DFT results

According to DFT (r2SCAN), NbV$_2$Pt$_9$ (P4/mmm, tetragonal) has an atomic volume of 15 Å³/atom.

At the DFT (r2SCAN) level, Sr$_6$SnGe$_2$ (Immm, orthorhombic) shows an atomic volume of 36 Å³/atom.

According to hybrid DFT (HSE06), ordered BaAl$_{0.5}$Ga$_{0.5}$SnH (P3m1, trigonal) (superlattice with 1/1 periodicity) has an atomic volume of 24 Å³/atom.

According to DFT (r2SCAN), CaMgSe$_2$ (R3m, rhombohedral) has an atomic volume of 23 Å³/atom.

At the PET-OMAD-S (machine-learned potential) level, TiSnO$_4$ (I$\bar{4}$m2, tetragonal) shows an atomic volume of 13 Å³/atom.

At the r2SCAN+U level, La$_3$Al$_2$CrO$_9$ (P$\bar{3}$m1, trigonal) shows an atomic volume of 11 Å³/atom.

According to DFT (r2SCAN), BaCa6O(PO4)4 (R-3m) has an atomic volume of 13 Å³/atom. Measurements on BaCa6O(PO4)4 (C2/m) find a volume of 13.06 Å³/atom (294 K, diffraction).

At the SevenNet-l3i5 (machine-learned potential) level, KCdCrBr6 (P312) (-1% biaxial strain in the (0001) plane) shows an atomic volume of 34 Å³/atom.

At the rVV10 level, TaPtS$_4$ (P2/m, monoclinic) (at 0.5 GPa) shows an atomic volume of 20 Å³/atom.

At the PET-MAD-S 1.6 (machine-learned potential) level, HfTi2Ga (Pmmm) shows an atomic volume of 18 Å³/atom.

According to DFT (r2SCAN), Cs$_2$TlAlCl$_6$ (Fm$\bar{3}$m, cubic) has an atomic volume of 31 Å³/atom.

At the DFT (r2SCAN) level, Na$_7$Sr$_8$Mn$_8$CoH$_{48}$ (P1, triclinic) shows an atomic volume of 11 Å³/atom.

At the r2SCAN+rVV10 level, NiGaF7 (P-1) shows an atomic volume of 11 Å³/atom.

According to DFT (r2SCAN), Sc$_2$NiZn (Amm2, orthorhombic) has an atomic volume of 18 Å³/atom.

At the DFT (PBEsol) level, cubic perovskite SmNiO$_3$ (initial space group: Pm-3m) shows an atomic volume of 10 Å³/atom. Measurements on SmNiO3 (Pnma) find a volume of 10.96 Å³/atom (diffraction).

At the r2SCAN+rVV10 level, La$_3$GaO$_6$ (Ia$\bar{3}$, cubic) (spin polarization neglected) shows an atomic volume of 16 Å³/atom.

At the PET-OMat-S (machine-learned potential) level, ordered Sr$_{0.5}$Ca$_{0.5}$SnTe$_{0.5}$S$_{1.5}$ (Pm, monoclinic) shows an atomic volume of 29 Å³/atom.

According to r2SCAN+D3(BJ), ordered AlSCl$_{0.5}$Br$_{0.5}$ (Cm, monoclinic) has an atomic volume of 25 Å³/atom.

According to DFT (PBEsol), SrSnNb$_2$O$_6$ (R3m, rhombohedral) (at 4 GPa) has an atomic volume of 13 Å³/atom.

According to DFT (r2SCAN), Ga2AlN3 (P3m1) (+3% uniaxial strain along [0001]) has an atomic volume of 11 Å³/atom.

According to hybrid DFT (HSE06), In14AlSb3As12 (P1) has an atomic volume of 29 Å³/atom.

At the MN15 level, CaBi$_2$HfO$_6$ (R3, rhombohedral) (-3.6% (0001) biaxial strain) shows an atomic volume of 14 Å³/atom.

According to DFT (LDA), ScAuAg (I4mm, tetragonal) has an atomic volume of 17 Å³/atom.

At the DFT (r2SCAN) level, Pm(SeO$_3$)F (P2$_1$/m, monoclinic) shows an atomic volume of 18 Å³/atom.

According to DFT (PBEsol), ordered Sr$_{0.5}$Ca$_{0.5}$HfO$_3$ (Imm2, orthorhombic) has an atomic volume of 13 Å³/atom.

At the DFT (r2SCAN) level, ScTiGe4 (Amm2) shows an atomic volume of 17 Å³/atom.

At the DFT (r2SCAN) level, Lu$_2$SnS$_5$ (Pmmn, orthorhombic) shows an atomic volume of 25 Å³/atom.

At the DFT (PBEsol) level, Ta2SnO6 (C2/m) (-1.6% biaxial strain in the (001) plane) shows an atomic volume of 14 Å³/atom. As measured, unstrained Ta2SnO6 (Cc) has a volume of 12.85 Å³/atom (diffraction).

At the DFT (r2SCAN) level, WRuAl$_2$ (P4/mmm, tetragonal) shows an atomic volume of 14 Å³/atom.

At the DFT (PBEsol) level, Ti$_2$Pd$_2$GaSb (Ama2, orthorhombic) (at 2.5 GPa) shows an atomic volume of 18 Å³/atom.

According to DFT (r2SCAN), Pt2Au3 (R-3m) (+2% biaxial strain in the (0001) plane) has an atomic volume of 17 Å³/atom.

At the DFT (r2SCAN) level, MgPd$_5$Cu$_4$ (P4/mmm, tetragonal) shows an atomic volume of 14 Å³/atom.